Simulation summary

r²SCAN run on monoclinic Ca₂AlRhO₆ [P2₁/c, #14] finished: K/G = 2.03, P-wave velocity V_P = 8.08 km/s, v_t = 4.40 km/s, Debye velocity = 4.91 km/s, θ_Debye = 664 K, minimum lattice thermal conductivity = 1.9 W/m-K
r²SCAN run on tetragonal CuAl₃P₂Se₂ [P4̄m2, #115] finished: specific heat at constant volume at 298 K = 0.476 J g⁻¹ K⁻¹
r²SCAN run on rhombohedral ordered Sr₁.₅Ca₂.₅NiS₆ [R32, #155], -2.4% equibiaxial strain in (112̄0), other strain components zero finished: mean nearest-neighbor separation = 2.521 angstrom, shortest Ca–neighbor distance in the first coordination shell = 2.701 angstrom, d_max from Ca to its first coordination shell = 3.615 angstrom
r2SCAN+rVV10 run on Sr3SiAs4 [Pnma] finished: b-axis hole effective mass = 0.26 m₀, hole eff. mass (c direction) = 0.74 m₀, hole effective mass along a = 3.3 m₀
r2SCAN+U run on tetragonal SrLa₂Mn₂O₇ [I4mm, #107] (remark: metallic, and in good metals electrons carry most of the heat) finished: K/G = 1.91, P-wave velocity V_P = 6.45 km/s, v_t = 3.58 km/s, Debye velocity = 3.99 km/s, θ_Debye = 507 K, minimum lattice thermal conductivity = 1.4 W/m-K
r²SCAN run on TiV3C [Pnma], interstitial Cl (remark: in a cell of 40 atoms) finished: binding energy of an extra chlorine atom to the host lattice = 0.23 eV, effective volume of one added chlorine atom = 14.7 Å^3
rVV10 run on trigonal HfSnS₄ [P3m1, #156], +3% [11̄00] uniaxial strain finished: wavenumber of the lowest-lying optical phonon at the Brillouin zone centre (negative if imaginary) = 21.17 cm-1
GLLB-SC run on orthorhombic Ba₂ZnO₃ [Immm, #71], +2% [100] uniaxial strain (remark: doubtful) finished: harmonic average of the effective mass of holes over crystal directions = 1.768 m₀
r²SCAN run on orthorhombic LiNdGe₂ [Pnma, #62] finished: interband contribution to ε_2 at 0.5 eV = 17, interband contribution to ε_2 at 0.75 eV = 19, interband contribution to ε_2 at 1 eV = 21, interband contribution to ε_2 at 1.25 eV = 16, interband contribution to ε_2 at 1.5 eV = 17, interband contribution to ε_2 at 2 eV = 17
PBEsol run on rhombohedral ordered Mg₀.₅Cd₀.₅S [R3m, #160], +1% [0001] uniaxial strain finished: wavenumber of the lowest-lying optical phonon at the Brillouin zone centre (negative if imaginary) = 59.60 cm-1, average κ_L at 300 K = 12.12 W/m-K, in-plane (⊥ c) lattice thermal conductivity at 300 K = 13.56 W/m-K, κ_ph ∥ c at 300 K = 9.259 W/m-K, isotropic average of the lattice thermal conductivity tensor at 300 K in the absence of isotopic disorder = 12.56 W/m-K
r²SCAN run on rhombohedral YNi₂Cu [R3̄m, #166] finished: EFG V_zz (Cu) = 4.58 ×10²¹ V/m², electric field gradient asymmetry η at the copper nucleus = 0.00, magnitude of the Cu quadrupole coupling constant = 24.4 MHz, highest Cu NQR frequency = 12.2 MHz
HSE06 run on monoclinic LiBa₃IrO₆ [C2/c, #15] finished: calculated minimum direct band gap = 1.69 eV
r²SCAN run on rhombohedral Cu₁₇Sn₂ [R3̄m, #166] finished: formation enthalpy = 0.11 eV per atom
r²SCAN run on CuCNS [P63mc], Sn substituting for S, 1 in 8 (remark: doubtful) finished: total spin moment per cell = 0.250 Bohr magnetons, highest spin magnetic moment among all atomic sites = 0.025 Bohr magnetons
HSE06 run on monoclinic Ca₄CmO(BO₃)₃ [Cm, #8] finished: calculated minimum direct band gap = 5.67 eV, calculated band gap with SOC = 5.12 eV
r²SCAN run on SrIn6Sn [Cmmm] finished: number of electrons in occupied 5p states per Sn atom = 2.6, centroid of the occupied Sn 5p PDOS (E_F = 0) = -2.79 eV
PET-OMat-S+D3(BJ) (machine-learned potential) run on trigonal MgHg₅Se₄Te₂ [P31m, #157] finished: wavenumber of the lowest-lying optical phonon at the Brillouin zone centre (negative if imaginary) = 14.09 cm-1
r2SCAN+rVV10 run on PbPtH2F8 [C2/m] finished: energy above hull (E_hull) = 77 meV per atom, energy of cohesion = 3.58 eV per atom, theoretical density = 6.07 g/cm3, ΔH_f (incl. SOC) = -1.814 eV per atom
r2SCAN with HSE06 band edges run on TiSi2O6 [C2/c], interstitial O (remark: further charges may be stable) finished: no-phonon line energy for hole trapping by the defect in charge state -2 = 3.03 eV, Franck–Condon shift for hole capture at charge -2 = 1.37 eV, average phonon energy for hole capture in charge state -2 = 56 meV, Huang–Rhys factor (lower bound) for hole capture in the -2 charge state = 24.6, classical hole capture barrier (q = -2) = 0.50 eV, luminescence band maximum for radiative capture of a hole by the defect with charge -2 = 1.66 eV
r2SCAN+SOC run on tetragonal ordered AgIn₀.₅Al₀.₅Te₂ [I4̄, #82] (remark: The undoped crystal's own electrons and holes change the coefficient by 10 μV/K or more up to 10¹⁸ per cm³ at 900 K, and the second set's often at heavier doping and lower temperature too. Those values hang on the gap, and on giving electrons and holes the same relaxation time. r2SCAN usually makes a gap too narrow. HSE06 gives these bands a gap of 1.32 eV) finished: Seebeck tensor component S_aa at 600 K without doping = -530 μV/K, Seebeck tensor component S_aa at 900 K without doping = -342 μV/K, undoped thermopower at 600 K with ∇T along c = -487 μV/K, undoped thermopower at 900 K with ∇T along c = -297 μV/K
r2SCAN+U with independent particles and r2SCAN+U's gap, at long wavelengths run on orthorhombic titanium sesquioxide [Ibca, #73] finished: long-wavelength birefringence in the independent-particle approximation = 0.100, long-wavelength refractive index (IPA) = 2.49
r²SCAN run on Ta2O5 [Cmmm] finished: atomic volume = 13.8 Å3/atom; vs lab value: Ta2O5 (Pmmm): volume 12.73 Å³/atom (diffraction)
r²SCAN run on Hf2Sn2S5Te3 [Cm], neutral Te vacancy (4-fold site), 36-atom cell (remark: doubtful: the average over energy may be far from the value at the Fermi level itself, and can even change the other way) finished: density of states within about 0.4 eV of the Fermi energy = 0.138 states/eV per atom
HSE06+SOC run on monoclinic Ba₃SnP₃ [P2₁/c, #14], n-type carriers finished: Seebeck coefficient at 300 K and a carrier concentration of 1e+18 cm⁻³ = -527 μV/K, Seebeck coefficient at 300 K and a carrier concentration of 1e+19 cm⁻³ = -331 μV/K, Seebeck coefficient at 300 K and a carrier concentration of 1e+20 cm⁻³ = -154 μV/K, Seebeck coefficient at 300 K and a carrier concentration of 1e+21 cm⁻³ = -47 μV/K
PBEsol run on ε-Au₃In finished: atomic volume = 17.9 Å3/atom; vs lab value: volume 17.98 Å³/atom (diffraction)
r²SCAN run on hexagonal molybdic oxide [P6₃22, #182] finished: formation enthalpy = -2.05 eV per atom; vs lab value: MoO3 (Pnma): formation enthalpy -744.6 kJ/mol (298 K)
r²SCAN run on tetragonal Nb₄WIr₅ [P4/mmm, #123] finished: mean atoms-in-molecules (AIM) basin volume for Nb = 12.7 Å^3, mean atoms-in-molecules (AIM) basin volume for W = 13.1 Å^3, mean atoms-in-molecules (AIM) basin volume for Ir = 18.5 Å^3
r2SCAN+rVV10 shifted to the HSE06 gap run on monoclinic C₄H₁₂N₂O₈SeU [C2/m, #12] finished: long-wavelength refractive index = 1.66, clamped-ion dielectric permittivity ε(∞) = 2.75, real part of the complex refractive index at 589 nm = 1.68, Δn (long-wavelength limit) = 0.055, birefringence Δn at 589 nm = 0.067, Abbe number = 37
r2SCAN+U shifted to the HSE06 gap run on MgSc2V2O8 [C2] finished: photon energy hν at the 1 per micron onset of direct absorption = 2.94 eV, calculated onset–gap separation (E_onset − E_gap) = 0.17 eV, photon energy hν at the 10 per micron onset of direct absorption = 5.01 eV, direct optical absorption coefficient α at λ = 589 nm = 0.00 per μm, theoretical maximum power conversion efficiency of a 0.5 μm thick solar cell from direct absorption = 4.7 %
PBEsol run on tetragonal Rh₅AuIn₄ [P4/mmm, #123] finished: density of states within about 0.4 eV of the Fermi energy = 0.558 states/eV per atom
r²SCAN run on monoclinic ordered Al₀.₂₅In₀.₇₅P₀.₂₅As₀.₇₅ [Cm, #8] finished: atomic volume = 21.2 Å3/atom
r2SCAN+rVV10 run on tetragonal BaAg₂InTe₄ [I4̄2m, #121] finished: free-carrier plasma energy without interband screening = 2.14 eV, minimum Drude plasma frequency over polarization directions = 1.03 eV, ħω of the lowest plasmon = 12.35 eV, solar absorptance of an opaque sample = 71 %, daylight transmittance of a 10 nm film = 51 %, spectral extent of optical hyperbolicity = 0.01 eV